* O3PdSe (P21/m): r2SCAN and r2SCAN+rVV10 highest longitudinal-optic (LO) polar mode frequency 806 cm⁻¹
* Al3Ca3O14Sn2V (P321): optB88-vdW (remark: doubtful: it includes the strain energy of another functional's geometry) heat of formation -2.76 eV per atom
* Sn3O2 (P2): r2SCAN+rVV10 ρ 6.02 g/cc, energy relative to competing phases 40 meV atom⁻¹, cohesive energy per atom 4.35 eV per atom, total density of states (TDOS) at EF 0.03 per eV per atom
* Ag2Ga2Sr (I4/mmm): r2SCAN meta-GGA average Bader volume of Sr 19.6 Å^3, average Bader volume of Ag 23.7 Å^3, average Bader volume of Ga 21.2 Å^3
* 2H delafossite AgAlO2, +0.75% isotropic strain within the (11-20) plane: r2SCAN+D3(BJ) (remark: without LO-TO splitting) highest optical phonon frequency at Γ 806 cm⁻¹ [expt.: unstrained AgAlO2 (3-layer polytype, R-3m): highest zone-centre phonon 711 cm⁻¹ (powder, Raman)]
* HfK4Np3S8 (R-3m): r2SCAN+rVV10 magnitude of the Np spin magnetic moment with spin-orbit coupling 3.50 μ_B, magnitude of the Hf spin magnetic moment with spin-orbit coupling 0.20 μ_B
* Ba3In2Ge2 (Immm): r2SCAN meta-GGA shear modulus μ 21.3 GPa, Young's modulus 53.0 GPa, Poisson's coefficient ν 0.24, ρ 5.39 g/cc, hydrostatic bulk modulus 34.1 GPa, universal anisotropic index 0.39
* AgSn2Sb (R-3m): DFT-LDA density of states within about 0.2 eV of the Fermi energy 0.430 states/eV per atom, mean magnitude of the group velocity on the Fermi surface 9.454 10⁵ m/s
* BaIrGe3 (I4mm): r2SCAN meta-GGA superconducting gap Δ 0.035 meV, superconducting London penetration depth 60 nm, SC coherence length (ξ) 2700 nm, phonon-enhanced Sommerfeld coefficient 5.4 mJ/(K² mol of formula units), N(EF) for both spins 0.33 per eV per atom, plasma energy ħω_p 3.9 eV
* Li3Pt (Pmmm): HSE06 hybrid DFT volume per atom 14.5 Å³ per atom
* O5Ta2 (C2/m): r2SCAN+rVV10 distance to the convex hull 34 meV atom⁻¹, cohesive energy per atom 7.52 eV per atom, ρ 7.63 g/cc, energy of formation including the spin-orbit interaction -3.093 eV per atom [expt.: O5Ta2 (phase not stated): formation enthalpy -489 kcal/mol (298 K); O5Ta2 (rhombic): cohesive energy 7.1745 eV per atom (0 K); O5Ta2 (α, tetragonal): density 8.53 g/cm³ (X-ray)]
* Sr2PBr (R-3m), Rb on Sr's site: the study of a defect (r2SCAN+rVV10, along one configuration coordinate) acceptor-related photoluminescence bandwidth (room temperature) 0.32 eV, Huang-Rhys factor of the defect 14.6
* MoO8V2 (Cmm2): GLLB-SC electron effective mass 1.13 m₀
* amorphous La2O3, Sn on La's site, mean over sites: HSE06 hybrid DFT (remark: this method failed its lab check; a learned potential made the glass) effective U for charge state 0 -1.38 eV
* BaLaNS (Pca21): HSE06 hybrid DFT ρ 4.743 g/cc, mean nearest-neighbour distance 2.594 Å, lattice parameter a 6.632 Å, b lattice parameter 10.73 Å, unit-cell edge length c 6.345 Å, ⟨d⟩ from the S site to its 4 NNs 3.124 Å
* PdC10N2H10Cl2 (P-1): r2SCAN+rVV10 volume per atom 10.9 Å³ per atom [expt.: volume 11.40 Å³/atom (150 K, diffraction)]
* sinoite (N2OSi2), fluorine–vacancy complex (F_O–v_O): HSE06 hybrid DFT total spin moment for q = +3 0 μ_B, total spin moment for q = +1 0 μ_B, total spin moment for q = -1 0 μ_B, total spin moment for q = -2 1 μ_B
* Cl6Pb2Pd (P21/c), calculated at 300 K: r2SCAN+rVV10 median mean free path of heat-carrying phonons 14 nm, median group velocity of heat-carrying phonons 1.4 km/s, median heat-carrier lifetime 8.4 ps
* AuRh4Ti3 (R-3m): r2SCAN meta-GGA C11 303 GPa, C12 188 GPa, C13 153 GPa, C33 290 GPa, C44 29.0 GPa, C14 -37.6 GPa
* Co2O9Sr3Ta (C2): r2SCAN+U C11 268 GPa, C12 81.8 GPa, C13 80.8 GPa, C22 264 GPa, C23 83.3 GPa, C33 279 GPa
* Li2Na3O6Re (C2/m): r2SCAN meta-GGA volume per atom 10.4 Å³ per atom
* GeHgSe4Sr (Ama2), at 2 gigapascals: DFT (PBEsol) calculated bandgap 0.94 eV [expt.: GeHgSe4Sr (Ama2) at ambient pressure: band gap 2.42 eV (powder)]
* PdSe (P42/m): r2SCAN + SOC (remark: The undoped crystal's own electrons and holes change the coefficient by 10 μV/K or more up to 10²⁰ per cm³ at 300 K, up to 10²¹ at 600 K and up to 10²¹ at 900 K, and the second set's often at heavier doping and lower temperature too. Those values, of which some even have their sign reversed, hang on the overlap, and on giving electrons and holes the same relaxation time. r2SCAN can close a real gap. HSE06 gives these bands a gap of 0.29 eV) intrinsic Seebeck coefficient along the a axis at 300 K -2 μV K⁻¹, intrinsic Seebeck coefficient along the a axis at 600 K -28 μV K⁻¹, intrinsic Seebeck coefficient along the a axis at 900 K -54 μV K⁻¹, intrinsic Seebeck coefficient along the c axis at 300 K 31 μV K⁻¹, intrinsic Seebeck coefficient along the c axis at 600 K 32 μV K⁻¹, intrinsic Seebeck coefficient along the c axis at 900 K -1 μV K⁻¹
* MnP-type TeZr, calculated at 600 K: r2SCAN meta-GGA third-order anharmonic force in classically sampled thermal configurations as a percent of the harmonic force 23, percent 4-phonon contribution to τ⁻¹ of heat-carrying phonons 8, coherences' conductivity κC as a percentage of total lattice thermal conductivity 4
* B2InMnO6 (P-1): r2SCAN + SOC magneto-crystalline anisotropy energy density K_MCA 1.12 MJ/m³, E_MAE 0.69 meV per magnetic atom
* C4H6N8O4 (Fdd2): r2SCAN+rVV10 number of electrons in occupied 2p states per N atom 3.2, VBM-referenced center of mass of the occupied N 2p partial DOS -4.79 eV
* Al3LaY (Cmcm): r2SCAN meta-GGA volume per atom 25.7 Å³ per atom
* copper metaborate B2CuO4, u: 8.4, double counting: following, bands: pbesol, kelvin: 600: PBEsol+DMFT at 600 K with U = 8.4 eV magnetic-ion contribution to the states at the poorer edge of the DMFT gap (0 if there is no gap or a wide band sets it) 43 %
* In2PdSr (Cmcm): r2SCAN meta-GGA calculated bandgap 0.00 eV
* orthorhombic AuSn4(010) on monoclinic ZrO2(11-1), lattice match 2: r2SCAN+rVV10 shortest nearest-neighbour distance across the interface 2.14 Å, dipole potential step across the interface 0.516 eV
* 4H-CSi, sulfur–vacancy pair moving on the silicon sublattice, q = -2: CCSD(T) embedded in RPA+ (remark: The region's orbitals weren't clearly set apart from the rest in both structures, so the two regions may not be alike; this method missed its lab check) migration barrier in the (0 0 1) plane 4.73 eV
* NiRuP6 (C2/m): r2SCAN meta-GGA (remark: metallic, and in good metals electrons carry most of the heat) Pugh ratio (K/G) 1.44, longitudinal acoustic velocity 7.89 km/s, S-wave velocity VS 4.74 km/s, average acoustic velocity 5.24 km/s, Debye temperature 626 K, glass limit of κ_lat 1.6 W/m-K